Simulation summary

Crystal & Space group & System & Method & Remark & Result & lab value \\
\hline
orthorhombic BaIn$_{2}$Se$_{4}$ & Pnma & - & HSE06 & - & calculated E$_{g}$ 1.2 eV & BaIn2Se4 (Fddd): band gap 2.62 eV (single crystal, 11 K, optical energy gap) \\
cubic Co$_{4}$InSc & F-43m & - & r²SCAN + spin-orbit coupling & - & orbital moment μ$_{L}$ of Sc for spins parallel to the a axis -0.012 μ_B; orbital moment μ$_{L}$ of Co for spins parallel to the a axis 0.087 μ_B & - \\
rhombohedral Bi$_{2}$Ge$_{3}$S$_{6}$ & R3m & - & r²SCAN+rVV10 & may be too low, without LO-TO splitting & highest phonon frequency ω$_{max}$ 305 cm⁻¹ & - \\
tetragonal BeMgP$_{4}$Si$_{2}$ & I-4 & lithium at the magnesium position & r²SCAN with HSE06 band edges & further charges may be stable & trap level E$_{t}$ − E$_{v}$ (-/0) 0.45 eV; trap depth E$_{c}$ − E$_{t}$ (-/0) 1.53 eV & - \\
trigonal NbTa$_{3}$V$_{8}$ & P3m1 & - & r2SCAN & - & ω$_{p}$ 2.42 eV; √⟨v_F²⟩ 2.01 ×10⁵ m/s; bulk resistivity × electron mean free path 19.6 ×10⁻¹⁶ Ω m²; minimum plasma frequency 2.22 eV; maximum plasma frequency 2.51 eV; ρ$_{0λ}$ along the best axis 18.2 ×10⁻¹⁶ Ω m² & - \\
AgNi2TeO6 & P1 & at 300 K & r²SCAN+U & - & frequency at which the normalised accumulated lattice thermal conductivity reaches 50% 57 cm⁻¹; frequency at which the normalised accumulated lattice thermal conductivity reaches 90% 123 cm⁻¹ & - \\
monoclinic C$_{8}$H$_{12}$O$_{2}$S & P2$_{1}$ & - & r²SCAN+rVV10 & - & m$_{e}$* (DOS) 5.7 m0; conduction band effective density of states N$_{c}$ at room temperature 3.4e+20 per cm³; CB1–CB2 separation 0.03 eV; m$_{h}$ 32 m0; effective hole mass for density of states calculations 20 m0; effective density of states in the valence band at room temperature 2.2e+21 per cm³ & - \\
monoclinic F$_{6}$GdK$_{3}$ & P2$_{1}$/c & - & HSE06 & - & average volume per atom 19 A^3/atom & - \\
tetragonal CuNi & P4/nmm & - & r2SCAN & - & logarithmic volume derivative of the magnetic moment 1.18; bulk modulus 187 GPa & - \\
triclinic F$_{8}$SeTi & P-1 & - & r²SCAN+rVV10 & - & average volume per atom 14 A^3/atom & - \\
antiperovskite Mn$_{4}$N & Pm-3m & - & r2SCAN & - & average volume per atom 13 A^3/atom & volume 11.57 Å³/atom (diffraction) \\
orthorhombic AsO$_{2}$ & Pnma & - & r²SCAN+rVV10 & - & highest phonon frequency ω$_{max}$ 967 cm⁻¹; maximum longitudinal phonon frequency at the Gamma point 967 cm⁻¹; phonon band centre 401 cm⁻¹; first-moment Debye temperature 769 K; max. phononic bandgap width 119 cm⁻¹; E$_{ZPE}$ 74.6 meV per atom & - \\